Compound & Symmetry & System & observed & Functional & Remark & Result \\
\hline
Ruddlesden-Popper Sr2TiO4 & I4/mmm & +1.5% biaxial strain in the (110) plane, other dimensions held & - & rigid-ion Morse (force field) & - & E$_{strained}$ − E$_{unstrained}$ 5.442 meV atom⁻¹; mean in-plane stress σ$_{∥}$ (positive = tensile) 4.024 GPa \\
RuSr$_{3}$C$_{4}$(010) surface & C2/m & d$_{slab}$ = 3.7 Å & - & r2SCAN & - & conduction band minimum below the vacuum level 1.54 eV \\
K3ZnH5 & I4/mcm & electrons & - & HSE06 + SOC & - & S at carrier concentration 1e+18 cm⁻³ and T = 300 K -566 μV/K; S at carrier concentration 1e+19 cm⁻³ and T = 300 K -369 μV/K; S at carrier concentration 1e+20 cm⁻³ and T = 300 K -180 μV/K; S at carrier concentration 1e+21 cm⁻³ and T = 300 K -52 μV/K \\
ZnIn2 & I4/mcm & - & - & r2SCAN & - & zinc 3d density of states at the Fermi energy per eV per zinc atom 0.010; indium 5s density of states at the Fermi energy per eV per indium atom 0.13; indium 5p density of states at the Fermi energy per eV per indium atom 0.33 \\
Pt$_{4}$Y$_{3}$ & R$\bar{3}$ & - & - & r2SCAN & - & elastic constant C$_{11}$ 156 GPa; elastic constant C$_{12}$ 102 GPa; elastic constant C$_{13}$ 97.3 GPa; elastic constant C$_{33}$ 200 GPa; elastic constant C$_{44}$ 35.7 GPa; elastic constant C$_{14}$ 1.3 GPa \\
NbIrSn & F-43m & +0.8% biaxial strain in the (001) plane & - & r2SCAN & - & E$_{strained}$ − E$_{unstrained}$ 2.129 meV atom⁻¹; mean in-plane stress σ$_{∥}$ (positive = tensile) 2.277 GPa \\
Re$_{2}$PuSr$_{3}$N$_{8}$ & P$\bar{3}$m1 & - & - & HSE06 & - & calculated E$_{g}$^dir 2.13 eV \\
AgAsTeO$_{6}$ & P$\bar{3}$1c & 300 K & - & r2SCAN & - & lattice thermal conductivity κ$_{L}$ in the a direction 6.1 W/(m K); κ$_{L}$ along b 6.1 W/(m K); phonon thermal conductivity parallel to c 1.1 W/(m K) \\
Pd$_{2}$SrSi$_{2}$(001) surface & I4/mmm & Si termination above 2 Pd & - & r2SCAN & - & work function φ 4.70 eV \\
gamma-gallium selenide & - & +2.4% [1$\bar{1}$00] uniaxial strain, lateral dimensions fixed & unstrained GaSe (R3m): band gap = 2.1 eV (Photoluminescence) & r2SCAN+D3(BJ) & doubtful: two programs disagree under rev-vdW-DF2 & calculated band gap E$_{g}$ 1.17 eV \\
MnMgN$_{2}$ & R$\bar{3}$m & - & - & r2SCAN and HSE06 & - & electronic part of the relative permittivity (ε$_{el}$) 9.85; ε$_{ion}$ 13.6; refractive index n 3.14; Δn 0.905; sub-bandgap reflectance 0.267; electronic contribution to the polarizability 6.45 Å³ per formula unit \\
telluronevskite (Bi3TeSe2) & P-3m1 & - & - & r2SCAN+rVV10 & - & vibrational Helmholtz energy A$_{vib}$ at 50 K 15 meV atom⁻¹; vibrational Helmholtz energy A$_{vib}$ at 100 K 6 meV atom⁻¹; vibrational Helmholtz energy A$_{vib}$ at 200 K -28 meV atom⁻¹; vibrational Helmholtz energy A$_{vib}$ at 298 K -73 meV atom⁻¹; vibrational Helmholtz energy A$_{vib}$ at 600 K -256 meV atom⁻¹; vibrational Helmholtz energy A$_{vib}$ at 1000 K -560 meV atom⁻¹ \\
Cu2MgSnSe4 & I-42m & - & - & r2SCAN shifted to the HSE06 gap & - & calculated blueshift of the absorption onset from the bandgap 0.02 eV; direct-transition absorption onset at α = 10 × 10⁴ cm⁻¹ 1.85 eV; optical absorption coefficient for vertical transitions at a wavelength of 589 nm 22 per μm; photovoltaic efficiency limit of a 0.5 μm film from direct optical transitions 30.3 % \\
Cd0.5Zn0.5Te–Cd0.375Zn0.625Te heterointerface, strained to Cd0.5Zn0.5Te (001) & - & - & - & HSE06 + SOC & - & conduction band offset E$_{c}$(second layer) − E$_{c}$(first layer) 0.0431 eV; valence band offset E$_{v}$(first layer) − E$_{v}$(second layer) -0.0341 eV; calculated band gap of the first layer 1.56 eV; calculated band gap of the second layer 1.56 eV \\
Ga$_{4}$Ag$_{2}$Y$_{3}$ & C2/m & - & - & r2SCAN & - & average volume per atom 20.8 Å³/atom \\
CoPd$_{2}$Mn & I4/mmm & - & - & OFR2 & - & magnetization M 1.56 μB/atom \\
ZnPtBa$_{6}$ & P$\bar{3}$1c & - & - & r2SCAN & - & calculated E$_{g}$ (with SOC) 0.00 eV \\
PbNiLi$_{2}$O$_{4}$ & P2/m & - & - & PBEsol & - & enthalpy of formation -1.25 eV atom⁻¹ \\
ZnBaSi$_{3}$O$_{8}$ & P$\bar{1}$ & - & - & r2SCAN & - & calculated E$_{g}$^dir 4.82 eV \\
K$_{2}$AlF$_{5}$·H$_{2}$O & Cmcm & - & - & r2SCAN & - & energy offset between the first and second valence bands 0.00 eV \\
Bi$_{2}$PdRhBa(100) surface & P2$_{1}$/m & - & - & r2SCAN+rVV10 & - & specific surface energy 0.84 J m⁻² \\
CaBPO5 & P3221 & - & - & LC-ωPBE & - & calculated min. direct gap 13.17 eV; median optical transition energy 21.45 eV \\
La3P2Se & P-3m1 & - & - & r2SCAN+rVV10 & - & imaginary dielectric function ε$_{2}$ (interband only) at 3 eV 5.9; imaginary dielectric function ε$_{2}$ (interband only) at 5 eV 6.9 \\
ordered CdTe$_{0.5}$Se$_{0.5}$ & P$\bar{4}$m2 & - & - & r2SCAN+rVV10 & - & enthalpy of formation -0.61 eV atom⁻¹ \\